Simulation summary

r2SCAN run on Sn₃TeI₂Br₂ (space group No. 164) finished: clamped-ion dielectric permittivity ε(∞) = 8.29
r2SCAN run on NaSrSb (space group No. 189) finished: hole effective mass in the heaviest direction = 1.59 m_e, splitting between the top two valence bands at the VBM = 0.17 eV, minimum CB to CB+1 separation ΔE_min around the CBM = 0.29 eV, minimum VB1–VB2 splitting over states near the VBM = 0.09 eV, splitting between the spin-up and spin-down conduction band minima = 0.00 eV, depth of the highest opposite-spin valence state below the valence band maximum = 0.00 eV
r2SCAN run on Ba₂Sr (space group No. 65) finished: average volume per atom = 61.8 A^3/atom
the RPA on formation and cohesion (on PBEsol's orbitals) run on La₂Pt₂Pb (space group No. 127) finished: formation energy E_f at the RPA level = -1.00 eV/atom
r²SCAN+rVV10 run on copper selenite (space group No. 129) finished: average volume per atom = 14.3 A^3/atom; vs lab value: CuSeO3 (P-1): volume 13.20 Å³/atom (diffraction)
r²SCAN+rVV10 run on Mg2Zn2Ta2O9 (space group P-3c1) finished: D_calc = 7.04 g cm⁻³, energy above the convex hull of competing phases = 13 meV per atom, cohesive energy per atom = 6.04 eV/atom
optB86b-vdW run on lanthanum oxyiodide (space group No. 129) finished: average volume per atom = 26.0 A^3/atom; vs lab value: volume 26.12 Å³/atom (diffraction)
PBE run on ordered Ta₀.₅Nb₀.₅C (space group No. 166) finished: average volume per atom = 11.2 A^3/atom
r2SCAN run on PdCuAl₂ (space group No. 225) finished: spin polarization P of the electric current (P < 0 for minority spin) = 0.0 %, smallest principal plasma frequency = 7.64 eV, largest principal plasma frequency = 7.64 eV, product of bulk resistivity and electron mean free path = 10.4 10⁻¹⁶ Ω m², ρλ figure of merit along the optimum axis = 10.4 10⁻¹⁶ Ω m², ρλ along the worst axis = 10.4 10⁻¹⁶ Ω m²
r2SCAN run on gold, (001) in-plane biaxial strain of -0.75% finished: average volume per atom = 17.5 A^3/atom; vs lab value: unstrained Au (Fm-3m): volume 16.96 Å³/atom (diffraction)
PBEsol run on rock-salt sodium fluoride finished: conduction-band effective mass = 0.56 m_e
PBEsol run on hexagonal La2O3 (space group P-3m1), +1% uniaxial strain along [11-20] finished: minimum optical phonon frequency ω_min at the Γ point (imaginary modes negative) = 103.7 cm⁻¹, lattice thermal conductivity (κxx + κyy + κzz)/3 at 300 K = 3.645 W m-1 K-1, lattice contribution to the thermal conductivity normal to the c axis at 300 K = 3.685 W m-1 K-1, κL along the c axis at 300 K = 3.566 W m-1 K-1, directionally averaged lattice thermal conductivity at 300 K without isotope scattering = 3.646 W m-1 K-1
r²SCAN+rVV10 run on alpha-TiNI (space group Pmmn) finished: calculated smallest direct gap = 0.06 eV
r2SCAN run on KAlTiO₄ (space group No. 82) finished: D_calc = 2.44 g cm⁻³, energy above the convex hull of competing phases = 25 meV per atom, cohesive energy per atom = 5.97 eV/atom
HSE06@PBE run on YGaN₂ (space group No. 122) finished: calculated smallest valence-to-conduction band gap at the same k-point = 3.726 eV
r2SCAN run on Ta₅Re₂Ni₂C₃ (space group No. 139) finished: D_calc = 15.48 g cm⁻³, cohesive energy per atom = 7.77 eV/atom, DOS at EF = 0.28 per eV per atom
r2SCAN run on Ba₂YF₇ (space group No. 2) finished: D_calc = 4.93 g cm⁻³, cohesive energy per atom = 5.73 eV/atom
r2SCAN run on CeFe₁₀Si₂ (space group No. 12) finished: D_calc = 7.38 g cm⁻³, energy above the convex hull of competing phases = 31 meV per atom, cohesive energy per atom = 4.78 eV/atom, DOS at EF = 0.67 per eV per atom
r²SCAN+D4 run on S₂O₃F₄ (space group No. 2) finished: D_calc = 2.45 g cm⁻³, energy above the convex hull of competing phases = 93 meV per atom
r²SCAN+rVV10 run on ThSbAs (space group No. 129) finished: energy above the convex hull of competing phases = -24 meV per atom, DOS at EF = 0.26 per eV per atom
LDA run on CeIn (space group P4/mmm) finished: ΔHf = -0.36 eV/atom
r2SCAN run on LiNbO3-type LiOsO3 (space group R3c) finished: calculated E_gap = 0.54 eV
LDA (VWN) run on purple plague (AuAl₂) (space group No. 225), under an applied pressure of 2.5 GPa finished: D(E) averaged from about 0.2 eV below to about 0.2 eV above EF = 0.301 states/eV per atom, mean magnitude of the group velocity on the Fermi surface = 10.88 10⁵ m/s
PBEsol+DMFT at 600 K, paramagnetic run on BaNi₂Ge₂O₈ (space group No. 2), double counting: following, kelvin: 600 finished: band gap of the paramagnetic state from DMFT = 0.3 eV, largest long-time local moment (z component, paramagnetic DMFT) = 1.0 Bohr magnetons, largest DMFT instantaneous on-site magnetic moment (z component) = 1.33 Bohr magnetons